TiTaSbO6 (P-1, No. 2); r²SCAN; computed direct band gap with SOC: 2.85 eV
Sn2(SO4)3 (P-1, No. 2); r²SCAN; computed direct band gap with SOC: 3.98 eV
Na2CeMgTe4 (P2/m); r2SCAN+rVV10; computed direct band gap with SOC: 0.54 eV
CuAuSe3S (P21/m); r²SCAN; computed direct band gap with SOC: 0.64 eV
Hg3ZrSe2Cl6 (P21/c, No. 14); r2SCAN+rVV10; computed direct band gap with SOC: 3.25 eV
Sr3BiP (P21/c, No. 14); r2SCAN+rVV10; computed direct band gap with SOC: 0.70 eV
RbAuThSe3 (Cmcm); r2SCAN+rVV10; computed direct band gap with SOC: 1.91 eV
NaBiS2 (R-3m, No. 166); r²SCAN; computed direct band gap with SOC: 1.33 eV; vs experiment: NaBiS2 (alloy, Fm-3m): band gap = 1.4 eV (nanostructure, optical absorption)